Simulation summary

We ran r²SCAN+rVV10 with HSE06 band edges on Pnma Ni2Si(100) on Ima2 Ca2Al2O5(110) (remark: this method failed a lab check: a barrier's change between two metals on one substrate) and found that its electron barrier is 2.90 eV and its hole barrier is 2.39 eV.
We ran MACE-MPA-0 (machine-learned potential) on rhombohedral LiSc₂TaO₆ [R3] and found that its volume is 11.9 Å³ per atom.
We ran r2SCAN on the H interstitial in orthorhombic ZrPd₃Si₃ [Cmcm] (remark: in a cell of 28 atoms) and found that its binding energy of one added H atom is -0.60 eV and its volume that one added H atom takes up is 3.3 Å³.
We ran r2SCAN on cubic TaPtGa [F-43m] and found that its formation energy is -0.69 eV per atom.
When Sb(0001) deposited on rock salt-structured SrO(001) is calculated with r²SCAN+rVV10 (remark: this method failed a lab check: a work of adhesion's change between two substrates), the work of separation is 0.360 J/m², the work of adhesion (at most twice the metal's surface energy) is 0.357 J/m² and the contact angle is 79.1 degrees.
We ran r2SCAN on monoclinic Y₅Cu [C2/m] and found that its states at the Fermi level is 0.88 per eV per atom.
We ran r²SCAN, against HSE06's band edges on the O self-interstitial in trigonal GeSi₃O₈ [P3₂21] and found that its defect's donor level, below the conduction-band bottom is 5.78 eV, its defect's acceptor level, above the valence-band top is 3.73 eV and its defect's deepest level, from the nearer band edge is 3.24 eV.
We ran r2SCAN on trigonal Ba₃Ir₂H₁₂ [P-3m1] and found that its electron density of states mass is 2.4 m_e, its effective density of conduction states at 300 K is 9.3e+19 per cm³, its distance to the next conduction band is 0.69 eV, its hole mass is 18 m_e, its hole density of states mass is 30 m_e and its effective density of valence states at 300 K is 4.1e+21 per cm³.
When Zr3Mn [Immm] is calculated with r2SCAN, the mean Bader charge (Zr) is 0.32 e and the mean Bader charge (Mn) is -0.97 e.
We ran r²SCAN shifted to the HSE06 gap on orthorhombic Rb₂PbSnO₄ [Pmn2₁] and found that its onset of direct absorption at 1 per μm is 3.70 eV, its theoretical onset above band gap is 0.00 eV, its onset of direct absorption at 10 per μm is 3.87 eV, its direct absorption at 589 nm is 0.00 per μm and its efficiency of an ideal solar cell 0.5 μm thick by direct absorption is 0.6 %.
We ran r2SCAN on Sr5Si2P [I4/mcm] and found that its field gradient Vzz (Si) is 3.62 ×10²¹ V/m², its field gradient's asymmetry (Si) is 0.36, its field gradient Vzz (P) is 1.37 ×10²¹ V/m² and its field gradient's asymmetry (P) is 0.00.
When orthorhombic C₂H₃P [Cmc2₁] is calculated with vdW-DF3-opt2, the theoretical band gap is 3.06 eV.
We ran r2SCAN on Cs2GeP4O13 [P-1] and found that its electron mass (at 13° from a) is 0.63 m_e, its electron mass (at 20° from the normal to the ac plane) is 0.82 m_e and its electron mass (at 13° from the normal to the ab plane) is 1.2 m_e.
When cubic ThB₆ [Pm-3m] is calculated with r²SCAN + SOC (remark: The undoped crystal's own electrons and holes change the coefficient by 10 μV/K or more up to 10²¹ per cm³ at 300 K, up to 10²¹ at 600 K and up to 10²¹ at 900 K, and the second set's often at heavier doping and lower temperature too. Those values, of which some even have their sign reversed, hang on the overlap, and on giving electrons and holes the same relaxation time. r2SCAN can close a real gap), the undoped conductivity over relaxation time (300 K) is 850 ×10¹⁸ per Ω m s, the undoped conductivity over relaxation time (600 K) is 850 ×10¹⁸ per Ω m s and the undoped conductivity over relaxation time (900 K) is 840 ×10¹⁸ per Ω m s.
We ran r2SCAN on Bi6NpO12 [R-3] and found that its sizes of spin moments (with spin-orbit coupling, Np) is 0.96 μB and its net spin moment (with spin-orbit coupling) is 0.95 μB per formula unit.
We ran r2SCAN on Ag4Cu3F10 [I4/mmm] (remark: has imaginary modes; without LO-TO splitting) and found that its highest zone-center phonon frequency is 488 cm⁻¹.
When Y6Ge2BiSe3 [C2/m] is calculated with r²SCAN+rVV10, the unscreened plasma energy of free electrons is 3.08 eV, the least unscreened plasma energy over polarisations is 2.92 eV, the lowest plasmon is 15.69 eV, the interband onset is 0.70 eV, the sunlight absorbed by an opaque piece is 63 % and the daylight through a 10 nm film is 43 %.
When PtGeS4 [C2/m] is calculated with r²SCAN+rVV10, the elastic constant (C44) is 74.5 GPa, the elastic constant (C55) is 19.0 GPa, the elastic constant (C66) is 13.0 GPa, the elastic constant (C15) is -1.9 GPa, the elastic constant (C25) is -4.0 GPa and the elastic constant (C35) is -28.1 GPa.
We ran r2SCAN on MgZrAu6 [C2/m] and found that its states at Fermi level with spin-orbit coupling is 0.33 per eV per atom.
We ran MACE-MPA-0 (machine-learned potential) on YPd6Si [P4/mmm] and found that its elastic constant C44 is 66.15 GPa and its Poisson's ratio (Hill average) is 0.356.
We ran HSE06 on Sn replacing In next to a P vacancy in cubic InP [F-43m] and found that its net spin moment (charge +2) is 0 μB and its net spin moment (charge 0) is 0 μB.
When triclinic Y₃RhPd [P-1] is calculated with r2SCAN, the plasma frequency is 2.77 eV, the rms Fermi velocity is 3.16 ×10⁵ m/s, the resistivity times mean free path is 21.6 ×10⁻¹⁶ Ω m², the lowest plasma frequency is 2.26 eV, the highest plasma frequency is 3.27 eV and the resistivity times mean free path along best axis is 16.4 ×10⁻¹⁶ Ω m².
We ran r2SCAN on tetragonal CsAcF₄ [P4/mmm] and found that its bulk over shear modulus is 2.17, its longitudinal sound speed is 3.79 km/s, its transverse sound speed is 2.02 km/s, its mean sound speed is 2.26 km/s, its Debye temperature is 244 K and its minimum lattice thermal conductivity is 0.57 W/(m K).
We ran DD-RSH-CAM on Br on S's site in Nb2PS10 [P21212] (site 4c at 0.19 0.72 0.07) (remark: further charges may be stable) and found that its transition level above valence band (+1/-1) is 1.11 eV and its transition level below conduction band (+1/-1) is 1.90 eV.
We ran r2SCAN on cubic Ba₇Ca [Fm-3m] and found that its electrons per atom (filled shells, Ba 5p) is 6.0 and its band centre from the Fermi level (filled shells, Ba 5p) is -14.72 eV.
We ran r2SCAN on a (001)-oriented surface of orthorhombic BaAgScTe₃ [Cmcm] and found that its surface energy is 0.43 J/m².
When tetragonal YMg₂Sn [P4/mmm] is calculated with r2SCAN, the permittivity at 633 nm (ε1) is 6.4 and the permittivity at 633 nm (ε2) is 17.
When Sc3MgN [P21/m] is calculated with r2SCAN (remark: metallic, and in good metals electrons carry most of the heat), the bulk over shear modulus is 1.68, the longitudinal sound speed is 6.58 km/s, the transverse sound speed is 3.79 km/s, the mean sound speed is 4.21 km/s, the Debye temperature is 469 K and the minimum lattice thermal conductivity is 1.1 W/(m K).
We ran PBEsol on h-MgO [P63/mmc] (at 2 GPa) and found that its lowest optical phonon at the zone centre (negative if imaginary) is 292.2 cm⁻¹, its mean lattice thermal conductivity at 300 K is 79.92 W/(m K), its lattice thermal conductivity across the c axis at 300 K is 57.15 W/(m K), its lattice thermal conductivity along the c axis at 300 K is 125.4 W/(m K) and its mean lattice thermal conductivity at 300 K with a single isotope of each element is 86.41 W/(m K). Measurements on MgO (Fm-3m) at ambient pressure find a thermal conductivity of 38 W/(m K) (polycrystal, 311 K, spectroscopically pure), a thermal conductivity of 60 W/(m K) (295 K) and a thermal conductivity of 52 W/(m K) (300 K, handbook value).
We ran r2SCAN on HfZrAg [I4mm] and found that its elastic constant (C11) is 183 GPa, its elastic constant (C12) is 62.2 GPa, its elastic constant (C13) is 96.1 GPa, its elastic constant (C33) is 148 GPa, its elastic constant (C44) is 70.2 GPa and its elastic constant (C66) is 41.5 GPa.
When Ca3(BO3)As [P63/mmc] is calculated with r2SCAN, the static dielectric constant is 12.9.
We ran r²SCAN+rVV10 with HSE06 band edges on a Se vacancy in orthorhombic HgCd₂SeS₂ [Cmc2₁] (in the growth that favours it most) (remark: further charges may be stable) and found that its formation energy with Fermi level at valence band top (charge +2) is -0.08 eV and its formation energy with Fermi level at valence band top (charge 0) is 1.35 eV.